Simulation summary

Formula, Space group, Case, Functional, Remark, Result, lab value
Ac2SiI2, R-3m, -, DFT-r2SCAN, -, r2SCAN gap without SOC 0.62 eV, -
RhNi2Ag3O6, C2/m, -, r2SCAN+U, -, Ni-site Vzz 0.43 ×10²¹ V/m²; asymmetry parameter of the electric field gradient at Ni 0.04; Ni quadrupolar coupling constant CQ (absolute value) 1.69 MHz; maximum nickel nuclear quadrupole resonance (NQR) frequency 0.843 MHz; Rh-site Vzz -3.58 ×10²¹ V/m²; asymmetry parameter of the electric field gradient at Rh 0.04, -
In2Se3-tet/CdI2 van der Waals heterostructure, -, -, HSE06 with r2SCAN's spin-orbit shift, -, calculated band gap of CdI2 3.116 eV; calculated band gap of In2Se3-tet 1.504 eV, -
TeSe2O6, P21/c, holes in the valence band, r2SCAN+SOC, -, Seebeck coefficient at 900 K and a carrier concentration of 1e+18 cm⁻³ 665 μV K⁻¹; Seebeck coefficient at 900 K and a carrier concentration of 1e+19 cm⁻³ 467 μV K⁻¹; Seebeck coefficient at 900 K and a carrier concentration of 1e+20 cm⁻³ 271 μV K⁻¹; Seebeck coefficient at 900 K and a carrier concentration of 1e+21 cm⁻³ 94 μV K⁻¹, -
CaZr4Ru5, P4/mmm, -, DFT-r2SCAN, -, mean Ca Bader volume 13.0 Å^3; mean Zr Bader volume 13.0 Å^3; mean Ru Bader volume 22.7 Å^3, -
L12 Mn3Ge, Pm-3m, under uniaxial strain of -1.2% in the [001] direction, WC, -, N(E) within ~0.2 eV of EF 1.204 states/eV per atom; Fermi-surface average of vF 1.351 10⁵ m/s; spin polarisation of the electronic states near the Fermi level -48.29 %; largest local magnetic moment (spin contribution) 2.317 Bohr magnetons, "unstrained Mn3Ge (Pm-3m): ordered moment 0.87 μB (powder, for Mn, saturation magnetisation per Mn)"
Sr2NbN3, C2/c, interstitial Sr, r2SCAN with HSE06 band edges, further charges may be stable, N_unpaired (q = +2) 0.00; N_unpaired (q = +1) 1; N_unpaired (q = 0) 0.00, -
C14H28CuN2O12S2, P-1, -, r2SCAN+rVV10, -, saturation magnetic polarisation Js 0.022 T, -
rhombohedral barium titanium oxide, -, -, DFT-r2SCAN, -, temperature coefficient of the conduction band edge at 300 K (fixed lattice) -0.25 meV/K; zero-point renormalization of the conduction band minimum at fixed lattice parameters -226 meV; fixed-lattice ΔE_CBM(300 K) -268 meV, -
N2H8TiF5, Pnma, -, r2SCAN+U+rVV10, -, net magnetic moment μ 0.06 Bohr magnetons per atom, -
C2H6Cl2STe, P21, -, rVV10, -, G_Hill 3.80 GPa; Hill-averaged Young's modulus 10.36 GPa; Poisson's ratio (Voigt–Reuss–Hill average) 0.364, -
Al2Cu3Y, P6/mmm, -, DFT-r2SCAN, -, V/N 15.7 Å3/atom, -
N-ended TaN(0001) (tungsten carbide structure) covered by CuPd(110), -, -, r2SCAN+rVV10, -, separation work 2.64 J/m^2; adhesion work (no more than twice the surface energy of the metal) 2.64 J/m^2; Young contact angle θY 69.3 °; interface distance d_int 1.77 Å, -
La4P2Te, R-3m, -, r2SCAN+rVV10, -, saturation magnetic polarisation Js 0.12 T; spin polarization at the Fermi level -18 %, -
AuNi6Fe, P4/mmm, -, DFT-r2SCAN, -, magnetic moment on the iron atom 3.13 Bohr magnetons; magnetic moment on the gold atom 0.04 Bohr magnetons, -
AlGaSr2Se5, Cmc21, -, r2SCAN+rVV10, -, electron DOS effective mass 0.65 mₑ; electron effective density of states (Nc) at 300 K 1.3e+19 per cm³; gap to the next-higher conduction band 0.22 eV; hole effective mass 0.90 mₑ; density of states effective mass of holes 1.3 mₑ; effective density of states at the valence band edge at 300 K 3.7e+19 per cm³, -
PbPu3, Pm-3m, -, DFT-r2SCAN, -, Pu 6d contribution to N(EF) in states per eV per Pu atom 0.27; Pu 5f contribution to N(EF) in states per eV per Pu atom 2.73; Pb 6s contribution to N(EF) in states per eV per Pb atom 0.007; Pb 6p contribution to N(EF) in states per eV per Pb atom 0.11, -
TaNbNi6, P4/mmm, -, revTPSS, -, V/N 11.9 Å3/atom, -
C16H12AgClN2O4S, P-1, -, r2SCAN+rVV10, -, Cl-site Vzz 0.80 ×10²¹ V/m²; asymmetry parameter of the electric field gradient at Cl 0.45; Cl quadrupolar coupling constant CQ (absolute value) 1.58 MHz; maximum chlorine nuclear quadrupole resonance (NQR) frequency 0.818 MHz, -
Sr3ZnSb2O9, P-3m1, -, r2SCAN+SOC, -, Seebeck coefficient at zero doping and 900 K with 1/τ(E) ∝ DOS(E) -793 μV K⁻¹, -
RbCu2Sc3Te6, C2/m, -, r2SCAN+rVV10, -, energy separation ΔE to the next valence band 0.45 eV, -
zirconium germanate, I41/amd, -, DFT-r2SCAN, -, Fröhlich polaron constant α of conduction electrons 2.01; stabilisation energy of the electron polaron 154 meV; electron effective mass including polaronic renormalisation 1.0 mₑ; hole–LO-phonon Fröhlich coupling αh 4.17; polaron binding energy for holes 330 meV; average LO phonon energy 75 meV, -
WMoS4, P-6m2, "interstitial Mo, in the growth that favours it most", r2SCAN+rVV10 with HSE06 band edges, further charges may be stable, defect formation energy at mid-gap 4.18 eV, -
Al3Ag2IrZr2Hf, Amm2, -, DFT-r2SCAN, -, N(EF) including spin-orbit coupling 0.65 per eV per atom, -
Al2BaGeSi, P3m1, -, DFT-r2SCAN, -, mean Ba Bader volume 27.8 Å^3; mean Al Bader volume 9.9 Å^3; mean Ge Bader volume 37.4 Å^3; mean Si Bader volume 37.8 Å^3, -
GaCrTaO6, P42nm, -, DFT-r2SCAN, -, saturation magnetic polarisation Js 0.25 T, -
TiNiSrS3, P21/m, -, DFT-r2SCAN, -, Sr-site Vzz 3.48 ×10²¹ V/m²; asymmetry parameter of the electric field gradient at Sr 0.95; Sr quadrupolar coupling constant CQ (absolute value) 25.7 MHz; maximum strontium nuclear quadrupole resonance (NQR) frequency 3.94 MHz; Ni-site Vzz 1.71 ×10²¹ V/m²; asymmetry parameter of the electric field gradient at Ni 0.77, -
K2SrTa2O7, I4/mmm, -, r2SCAN+SOC, -, energy separation of the spin-split valence bands 0.00 meV; k-linear spin-splitting coefficient of the valence band 0.00 eV Å; spin splitting ΔCB 0.00 meV; conduction band spin splitting parameter αc 0.00 eV Å, -
MoLa2O5, I4/m, -, r2SCAN+U, -, stiffness coefficient c16 -21.1 GPa, -
PtSi(011) (Pnma)/Cu3Sn(100) (Pmmn) interface, -, -, r2SCAN+rVV10, -, ideal work of separation (W_sep) 2.09 J/m^2; shortest nearest-neighbour distance across the interface 2.25 Å; Φ(PtSi) − Φ(Cu3Sn) 0.32 eV, -
K2LiAlP2, Ibam, "Mg on Li's site, in the growth that favours it most", r2SCAN with HSE06 band edges, further charges may be stable, defect formation energy at mid-gap 0.11 eV, -
CuC3NH4I, P-1, -, r2SCAN+rVV10, -, stiffness coefficient c44 18.1 GPa; stiffness coefficient c55 8.4 GPa; stiffness coefficient c66 8.8 GPa; stiffness coefficient c14 -0.5 GPa; stiffness coefficient c15 0.7 GPa; stiffness coefficient c16 0.0 GPa, -